Volume, by material and method

CuInO(PO4) (Pnma)
- calculated, r²SCAN: 11.85 Å³/atom
- measured: 11.69 Å³/atom (diffraction)

Rb4Zr3Te16 (C2/c)
- calculated, r2SCAN+rVV10: 35.91 Å³/atom
- measured: 35.64 Å³/atom (293 K, diffraction)

CsNaSe (P4/nmm)
- calculated, HSE: 33.84 Å³/atom
- calculated, r2SCAN+rVV10: 32.8 Å³/atom
- calculated, WC: 35.76 Å³/atom
- calculated, LDA: 30.6 Å³/atom
- calculated, GGA-PBE: 34.68 Å³/atom
- calculated, PET-OMAD-S+D3(BJ) (machine-learned potential): 30.45 Å³/atom
- calculated, GGA-PBEsol: 32.6 Å³/atom
- calculated, PET-MAD-S 1.6 (machine-learned potential): 38.39 Å³/atom
- measured: 33.56 Å³/atom (diffraction)

AuTe2Cl (Cmcm)
- calculated, r2SCAN+D4: 27.34 Å³/atom
- calculated, rev-vdW-DF2: 27.32 Å³/atom
- calculated, r2SCAN+D3(BJ): 26.59 Å³/atom
- calculated, PET-OMat-S (machine-learned potential): 28.35 Å³/atom
- calculated, r2SCAN+rVV10: 26.68 Å³/atom
- calculated, GGA-PBEsol: 26.2 Å³/atom
- calculated, r²SCAN: 27.41 Å³/atom
- calculated, GGA-PBE: 28.3 Å³/atom
- measured: 26.16 Å³/atom (diffraction)

LiCa2C3H (P4/mbm)
- calculated, GGA-PBE: 12.48 Å³/atom
- calculated, r2SCAN+rVV10: 12.25 Å³/atom
- calculated, r²SCAN: 12.35 Å³/atom
- measured: 12.48 Å³/atom (150 K, diffraction)

C5H9NO3S (P1)
- calculated, HSE06+D3: 9.274 Å³/atom
- calculated, PET-OMat-S+D3(BJ) (machine-learned potential): 9.05 Å³/atom
- calculated, rVV10: 9.098 Å³/atom
- calculated, MACE-MPA-0+D3(BJ) (machine-learned potential): 10.17 Å³/atom
- calculated, PBEsol+D3(BJ): 8.479 Å³/atom
- calculated, HSE06+D3(BJ): 9.319 Å³/atom
- calculated, optB88-vdW: 9.02 Å³/atom
- calculated, r2SCAN+D3(BJ): 9.02 Å³/atom
- measured: 9.70 Å³/atom (298 K, diffraction)

UB2O6 (C2)
- calculated, MACE-MPA-0+D3(BJ) (machine-learned potential): 13.38 Å³/atom
- calculated, r2SCAN+rVV10: 12.5 Å³/atom
- calculated, rVV10: 12.94 Å³/atom
- calculated, r2SCAN+D3(BJ): 12.68 Å³/atom
- calculated, r2SCAN+D4: 12.69 Å³/atom
- measured: 12.88 Å³/atom (296 K, diffraction)

Pd15P2 (R-3)
- calculated, r2SCAN+rVV10: 14.74 Å³/atom
- calculated, r²SCAN: 14.95 Å³/atom
- measured: 14.65 Å³/atom (diffraction)